| compound | space group | method | estimated Stokes shift of Ce³⁺ [eV] | estimated width of each of Ce³⁺'s two emission bands at 300 K [meV] |
|---|---|---|---|---|
| CaLaAlGeN4 | P21 | an estimate of Ce³⁺'s light (PBEsol ΔSCF and a learned potential's force constants) | 0.19 | 185 |
| CsRb3Lu4O8 | R-3m | an estimate of Ce³⁺'s light (r2SCAN+U ΔSCF and a learned potential's force constants) | 0.30 | 240 |